Computed values

MgO4V2 (P21/c)
functional: r²SCAN+U
net magnetic moment μ: 0.0 μB per atom

In6N3P2As (P3m1)
functional: MACE-MPA-0 (machine-learned potential)
frequency of the lowest Γ-point optical mode (negative values denote imaginary frequencies): 25.38 cm^-1

AlInS4Si (I222)
functional: hybrid DFT (HSE06)
calculated Eg^dir: 3.55 eV

NbMo2B6 (P6/mmm)
functional: DFT (r2SCAN)
density: 7.25 g/cc
energy relative to competing phases: 115 meV atom⁻¹
cohesive energy of the solid: 6.53 eV/atom
D(EF): 0.42 per eV per atom

Yb2SnH2 (I4/mmm)
functional: r²SCAN+U
total-energy difference between valence configurations (trivalent minus divalent): 0.46 eV per ion
(V_divalent − V_trivalent)/V_divalent: 13.7 %

U2B2C (I4/mmm)
functional: DFT (r2SCAN)
highest magnetic moment on any atom: 1.25 Bohr magnetons
saturation magnetization: 0.00 T
magnitude of the spin polarization at the Fermi level: 0.0 %
energy of the lowest non-ferromagnetic order relative to the ferromagnetic state: -47.6 meV per magnetic atom

NiP4Si5 (I-4), temperature: 300
functional: Boltzmann equation in PET-MAD, on a structure that the potential relaxed and DFT didn't
orientationally averaged κph at T = 300 K from the BTE with MLIP force constants: 27.96 W/mK
phonon thermal conductivity in the direction of highest conductivity at 300 K from Boltzmann transport calculations with an ML potential: 28.18 W/mK
smallest eigenvalue of κ_lat (ML potential, phonon BTE, T = 300 K): 27.5 W/mK
ratio of maximum to minimum directional lattice thermal conductivity at 300 K from the Boltzmann transport equation with a machine learning interatomic potential: 1.02
MLIP-BTE average κ_lat at 300 K with no isotope scattering: 28.68 W/mK
phonon ⟨Γ/ω⟩ at 300 K (MLIP, BTE): 0.5 %

K2Ca(CO3)2 (R-3m)
functional: hybrid DFT (HSE06)
remark: without LO-TO splitting
highest Γ-point phonon frequency: 1471 cm^-1
experimental value: highest zone-centre phonon 1401 cm⁻¹ (Raman spectroscopy)

Cr2Ga4Hf (I4/mmm)
functional: DFT (r2SCAN)
cell volume per atom: 16 Å³ per atom

ordered Zr0.5Ti0.5O2 (P21/m)
functional: DFT-PBEsol
cell volume per atom: 19 Å³ per atom

HgLi9 (P4/mmm)
functional: DFT (r2SCAN)
enthalpy of formation: -0.1 eV/atom

Al2Ir3Mg (Cmmm)
functional: DFT (r2SCAN)
bulk resistivity at room temperature: 2 μΩ-cm